Simulation summary

Sr8In2Si in Immm was studied in DFT-r2SCAN, where its formation energy per atom equals -0.3 eV per atom.

Within DFT-r2SCAN, Zr2TaWSi2 in Pmn21 is found to have a formation energy per atom of -0.8 eV per atom.

Within r²SCAN+rVV10, a random alloy of Ge0.867Pt0.133Te in R3m is found to have a formation energy per atom of 0.0 eV per atom.

A15 Mo3Pt in Pm-3n was studied in r²SCAN+rVV10 (remark: doubtful: it includes the strain energy of another functional's geometry), where its formation energy per atom equals -0.1 eV per atom.

Within DFT-r2SCAN, kappa-phase Hf9Os4B is found to have a formation energy per atom of -0.4 eV per atom.

V5Mn4Pd in P4/mmm was studied in DFT-r2SCAN, where its formation energy per atom equals -0.2 eV per atom.

KLiHgF6 in P312 was studied in DFT-PBEsol, where its formation energy per atom equals -1.8 eV per atom.

Within r²SCAN+rVV10, beta-SbBr3 is found to have a formation energy per atom of -0.7 eV per atom. Experimentally, SbBr3 (phase not stated) has a formation enthalpy of -62 kcal/mol, or -0.672 eV/atom (298 K).

CdTi2Mo in P4/mmm was studied in RPA@r²SCAN, where its formation energy per atom equals -0.1 eV per atom.

TaNbCr3Co in P2/m ((1,1) superlattice) was studied in AM05 (remark: doubtful: it includes the strain energy of another functional's geometry), where its formation energy per atom equals -0.1 eV per atom.

Within DFT-PBEsol, PdPtGe in P4/nmm is found to have a formation energy per atom of -0.5 eV per atom.

Mg3La in Fm-3m was studied in vdW-DF, where its formation energy per atom equals -0.1 eV per atom. Experimentally, Mg3La (Fm-3m) has a formation enthalpy of -53.6 kJ/mol.

Within LAK, LaOBr in P4/nmm is found to have a formation energy per atom of -3.3 eV per atom.

Within DFT-r2SCAN, Y3Co3Ni in Cmcm is found to have a formation energy per atom of -0.1 eV per atom.

Within mBEEF, Cs2AuCuTe2 in C2/m is found to have a formation energy per atom of -0.9 eV per atom.

SrO2 in I4/mmm was studied in rVV10, where its formation energy per atom equals -2.1 eV per atom. Experiment gives it a formation enthalpy of -633.6 kJ/mol, or -2.189 eV/atom (298 K, Kubaschewski thermochemical tables).